Calculated properties

[DFT (PBE)] Gd2MgCu in Fm-3m: cell volume per atom = 24.8 Å3/atom
[r2SCAN+rVV10] K3CuAu2Bi2 in C2/m: cell volume per atom = 29.2 Å3/atom
[HSE06 hybrid DFT] SrCuAs in P63/mmc: cell volume per atom = 22.6 Å3/atom
[r2SCAN+rVV10] cuprous tetrachloroaluminate (CuAlCl4) in I-4: cell volume per atom = 23.3 Å3/atom; vs observed: CuAlCl4 (Pna21): volume = 25.06 Å³/atom (293 K, diffraction)
[r2SCAN+rVV10] Cu2TiTe3 in C2/m: cell volume per atom = 23.1 Å3/atom; vs observed: volume = 22.98 Å³/atom (diffraction)
[r2SCAN+U] MnScO3 in P21/c: cell volume per atom = 10.5 Å3/atom
[SevenNet-l3i5 (machine-learned potential)] titanium (Ti) in Fm-3m, at a pressure of 4 GPa: cell volume per atom = 16.7 Å3/atom; vs observed: Ti (P63/mmc) at ambient pressure: volume = 17.66 Å³/atom (diffraction)
[r2SCAN meta-GGA] SrPtAl3 in I4mm: cell volume per atom = 20.8 Å3/atom
[r2SCAN+rVV10] Pt6HgIn5 in P-62m: cell volume per atom = 20.1 Å3/atom
[PET-OMat-S+D3(BJ) (machine-learned potential)] BaCd2P2 in P-3m1: cell volume per atom = 25.1 Å3/atom
[DFT (PBE)] ReGa3 in P63/m: cell volume per atom = 19.7 Å3/atom
[TPSS] TaIrRh2 in P4/mmm: cell volume per atom = 14.7 Å3/atom
[r2SCAN meta-GGA] Cu in Fm-3m, +1.6% biaxial strain in the (001) plane: cell volume per atom = 11.5 Å3/atom; vs observed: unstrained Cu (Fm-3m): volume = 11.81 Å³/atom (diffraction)
[optB86b-vdW] lead(IV) fluoride (PbF4) in I41/amd: cell volume per atom = 13.5 Å3/atom; vs observed: PbF4 (I4/mmm): volume = 14.48 Å³/atom (diffraction)
[r2SCAN+rVV10] Hf2F in R-3m: cell volume per atom = 18.0 Å3/atom
[DFT-LDA] ScInAlN3 in P3m1: cell volume per atom = 10.4 Å3/atom